{"compound": "ZnIn3", "space_group": "R-3m", "method": "DFT (r2SCAN)", "unscreened plasma energy of free electrons [eV]": 9.87, "least unscreened plasma energy over polarisations [eV]": 8.78, "lowest plasmon [eV]": 11.17, "plasmonic quality −ε1/ε2 at 633 nm": 0.89, "sunlight absorbed by an opaque piece [%]": 14, "daylight through a 10 nm film [%]": 11}
{"compound": "Co3TiS5", "space_group": "P21/c", "method": "r2SCAN+rVV10", "largest atomic moment [μB]": 1.75, "magnetisation [T]": 0.00, "size of the spin polarisation at Fermi level [%]": 0.00, "lead of parallel spins over the best other order [meV per magnetic atom]": -5}
{"compound": "KH2PO2", "space_group": "C2/c", "method": "r2SCAN+rVV10", "magnetic moment [μB/atom]": 0.00}
{"compound": "SrRhF5", "space_group": "C2/c", "method": "DFT (r2SCAN)", "energy above hull [meV/atom]": 48, "cohesive energy [eV/atom]": 4.48, "density [g/cm³]": 4.15}
{"compound": "hexagonal MgB2", "method": "revPBE+D3", "bulk modulus [GPa]": 158, "experiment": "bulk modulus = 155 GPa (hexagonal MgB2 (AlB2 type), powder, 300 K, synchrotron x-ray diffraction in diamond anvil cell)"}
{"compound": "Y3RhPt2Sn3", "space_group": "P-62m", "method": "DFT (r2SCAN)", "elastic constant (C11) [GPa]": 190, "elastic constant (C12) [GPa]": 66.2, "elastic constant (C13) [GPa]": 108, "elastic constant (C33) [GPa]": 125, "elastic constant (C44) [GPa]": 66.8}
{"compound": "Ba2NdWO6", "space_group": "C2/m", "method": "r2SCAN+U shifted to the HSE06 gap", "remark": "4f levels left out", "calculated onset above band gap [eV]": 1.63, "onset of direct absorption at 10 per μm [eV]": 2.60, "direct absorption at 589 nm [per μm]": 0.27, "efficiency of an ideal solar cell 0.5 μm thick by direct absorption [%]": 6.7}
{"compound": "half-Heusler ErNiSb", "space_group": "F-43m", "method": "DFT (r2SCAN)", "largest Pockels coefficient [pm/V]": 2.56, "largest n3r [pm/V]": 173, "largest n3r over the permittivity along the field [pm/V]": 8.83, "refractive index": 4.074}
{"compound": "Yb4Cu2Sn5", "space_group": "Pmmn", "method": "DFT (r2SCAN)", "states at the Fermi level per eV per atom of its element (Yb 5d)": 0.27, "states at the Fermi level per eV per atom of its element (Yb 4f)": 2.02, "states at the Fermi level per eV per atom of its element (Cu 3d)": 0.087, "states at the Fermi level per eV per atom of its element (Sn 5s)": 0.030, "states at the Fermi level per eV per atom of its element (Sn 5p)": 0.28}
{"compound": "MgS", "space_group": "R3m", "system": "holes", "method": "r2SCAN + spin-orbit coupling", "Seebeck coefficient at 300 K (doping 1e+18 per cm³) [μV/K]": 569, "Seebeck coefficient at 300 K (doping 1e+19 per cm³) [μV/K]": 373, "Seebeck coefficient at 300 K (doping 1e+20 per cm³) [μV/K]": 192, "Seebeck coefficient at 300 K (doping 1e+21 per cm³) [μV/K]": 105}
{"compound": "SnAs", "space_group": "P63/mmc", "method": "DFT (r2SCAN)", "magnetic moment [μB/atom]": 0.00}
{"compound": "Ca5Si2N6", "space_group": "C2/m", "method": "DFT (r2SCAN)", "density [g/cm³]": 3.08, "energy above competing phases [meV/atom]": -30, "cohesive energy [eV/atom]": 5.08}
{"compound": "YAg2InO4", "space_group": "P-3m1", "method": "DFT (r2SCAN)", "nearest neighbours (Ag–O) [Å]": 2.06, "nearest neighbours (In–O) [Å]": 2.21, "nearest neighbours (Y–O) [Å]": 2.25}
{"compound": "Mn3Pt2", "space_group": "P4/mmm", "method": "PET-OMat-S (machine-learned potential)", "remark": "not the ground state", "shear modulus (Hill average) [GPa]": 57.11, "Young's modulus (Hill average) [GPa]": 152.3, "elastic constant C11 [GPa]": 229.2, "elastic constant C12 [GPa]": 71.23, "elastic constant C13 [GPa]": 146.1, "elastic constant C33 [GPa]": 208.7}
{"compound": "Ti2VSn", "space_group": "P4/mmm", "system": "(110) surface, 11.7 Å film", "method": "hybrid DFT (HSE06)", "density of states within about 0.2 eV of the Fermi level [states/eV per atom]": 0.699}
{"compound": "Ag12AuSb3", "space_group": "Fmm2", "method": "PET-MAD-S 1.6 (machine-learned potential)", "shear modulus (Hill average) [GPa]": 20.95, "Young's modulus (Hill average) [GPa]": 58.17, "Poisson's ratio (Hill average)": 0.388, "longitudinal speed of sound in a polycrystal [km/s]": 3.350, "transverse speed of sound in a polycrystal [km/s]": 1.432, "elastic Debye temperature [K]": 181.0}
{"compound": "4H-SiC", "system": "at 5 GPa", "method": "DFT (r2SCAN)", "lattice constant a [Å]": 3.055, "lattice constant c [Å]": 10.00, "density [g/cm³]": 3.293, "mean distance to the nearest neighbour [Å]": 1.871, "shortest distance from C to its first shell of neighbours [Å]": 1.870, "longest distance from C to its first shell of neighbours [Å]": 1.881, "experiment": "SiC (4H, P63mc) at ambient pressure: a = 3.08 Å (may contain about 1 at% Al, X-ray diffraction), density = 3.22 g/cm³ (298 K, from lattice parameters)"}
{"compound": "C4HN5", "space_group": "P21/c", "method": "r2SCAN+D3(BJ)", "formation energy [eV/atom]": 0.34}
{"compound": "In4AlN3P2", "space_group": "Cm", "method": "PET-OMAD-S (machine-learned potential)", "bulk modulus [GPa]": 103}
{"compound": "LiZrPdAl", "space_group": "F-43m", "method": "WC", "hole mass (harmonic mean over directions) [m_e]": 0.883}
{"compound": "CdTcCl6", "space_group": "P-31m", "method": "r2SCAN+rVV10", "field gradient Vzz (Cl) [×10²¹ V/m²]": 13.1, "field gradient's asymmetry (Cl)": 0.93, "quadrupole coupling size (Cl) [MHz]": 25.9, "highest NQR line (Cl) [MHz]": 14.7}
{"compound": "HfPtZn", "space_group": "P-62m", "method": "PET-OMat-S (machine-learned potential)", "formation energy [eV/atom]": -0.83}
{"compound": "C16H12O2S", "space_group": "P-1", "method": "r2SCAN + spin-orbit coupling", "valence spin splitting [meV]": 0.00, "valence spin splitting coefficient α [eV Å]": 0.00, "conduction spin splitting [meV]": 0.00, "conduction spin splitting coefficient α [eV Å]": 0.00}
{"compound": "ScPd4Au3", "space_group": "I4/mmm", "method": "DFT (r2SCAN)", "formation energy [eV/atom]": -0.51}